## Fe2Cr3S6 in P31m
GGA-PBE results
volume: 16.9 Å³ per atom

## NbCo2Al in P4/mmm
MACE-MPA-0 (machine-learned potential) results
remark: without LO-TO splitting
highest zone-center phonon: 318 cm⁻¹

## Ho2 In1 Tc1 in Fm-3m
a learned potential, quasi-harmonic to first order, on a structure that the potential relaxed and DFT didn't results
mean linear thermal expansion at 300 K by a learned potential: 10.0 10⁻⁶/K
mean linear thermal expansion from 300 to 1000 K by a learned potential: 10.2 10⁻⁶/K
mean Grüneisen parameter at 300 K by a learned potential: 1.51
thermal pressure coefficient at 300 K by a learned potential: 2.75 MPa/K
thermal expansion along a at 300 K by a learned potential: 10.0 10⁻⁶/K
thermal expansion along b at 300 K by a learned potential: 10.0 10⁻⁶/K

## tetragonal PbTiO3, at 8 GPa
GGA-PBEsol results
calculated band gap: 1.52 eV

## Br1 Sb1 Te3 Zn5 in P1
r2SCAN meta-GGA results
density: 5.28 g/cm³
energy above competing phases: 29 meV/atom
cohesive energy: 2.29 eV/atom

## Gd3CoAl3Ge2 in P-62m
r2SCAN meta-GGA results
largest atomic moment: 7.08 μB
magnetisation: 0.00 T
size of the spin polarisation at Fermi level: 0.0 %
lead of parallel spins over the best other order: -6 meV per magnetic atom

## Al1 F4 Li1 in Cmmm
r2SCAN meta-GGA results
electronic permittivity: 1.97

## YFe(BO3)2 in R-3
GGA-PBE results
formation energy: -2.42 eV per atom

## ScInN2 in P3m1
GW (G0W0@PBEsol) results
calculated smallest direct gap: 2.161 eV

## rhombohedral Bi in R-3m
GGA-PBE results
lowest optical phonon at the zone centre (negative if imaginary): 74.28 cm⁻¹

## Zr2Al in I41/amd
r2SCAN meta-GGA results
volume: 20.4 Å³ per atom

## AuAgZn2 in Fm-3m
r2SCAN+rVV10 results
volume: 15.3 Å³ per atom
measured: volume = 15.60 Å³/atom (diffraction)

## Ir1 La1 Si3 in I4mm
GGA-PBE results
formation energy: -0.85 eV per atom

## B1 H4 K1 O4 in I4_1/a
r2SCAN+rVV10 results
formation energy: -1.63 eV per atom

## Pd3In in Pm-3m
r2SCAN meta-GGA results
volume: 16.0 Å³ per atom

## YAlN2 in P3m1
rSCAN results
electron effective mass: 0.27 electron masses

## Ca2 Ir2 Pd1 Si1 in C2/m
r2SCAN meta-GGA results
density: 9.50 g/cm³
energy above competing phases: 57 meV/atom
cohesive energy: 5.27 eV/atom
states at Fermi level: 0.46 per eV per atom

## Hf1 O4 Ti1 in P2_12_12
GGA-PBEsol results
static dielectric constant: 54.7
measured: Hf1 O4 Ti1 (phase not stated): static permittivity = 34.6 (ceramic, furnace-cooled (low) form)

## ilmenite-type MnSnO3
G0W0@HSE06 results
least direct gap within one spin by G0W0 from HSE06: 3.47 eV
splitting of the conduction edge between the spins by G0W0 from HSE06: 0.00 eV
band gap by G0W0 from HSE06: 3.40 eV
splitting of the valence edge between the spins by G0W0 from HSE06: 0.00 eV

## C1 Cl2 N1 Sc3 in R3m
r2SCAN+rVV10 results
density: 3.45 g/cm³
energy above competing phases: 55 meV/atom
cohesive energy: 5.90 eV/atom

## Ni1 W3 in Pm-3m
DFT-LDA results
density of states within about 0.2 eV of the Fermi level: 0.768 states/eV per atom
mean Fermi velocity: 5.549 10⁵ m/s

## WMoB in P3m1, on the lattice of WMoC
r2SCAN meta-GGA results
density of states within about 0.2 eV of the Fermi level: 0.363 states/eV per atom
mean Fermi velocity: 6.293 10⁵ m/s
Drude plasma energy (mean over directions): 5.720 eV
Drude plasma energy (in the basal plane): 5.189 eV
Drude plasma energy (along c): 6.657 eV
resistivity times mean free path, ρλ (mean over directions): 10.20 10⁻¹⁶ Ω m²

## AgBiSnS3 in Pmn21
r2SCAN meta-GGA results
density: 5.34 g/cm³
energy above competing phases: 61 meV/atom
cohesive energy: 3.20 eV/atom

## C1 Ca1 Ga1 in P4/nmm
r2SCAN+D3(BJ) results
volume: 17.2 Å³ per atom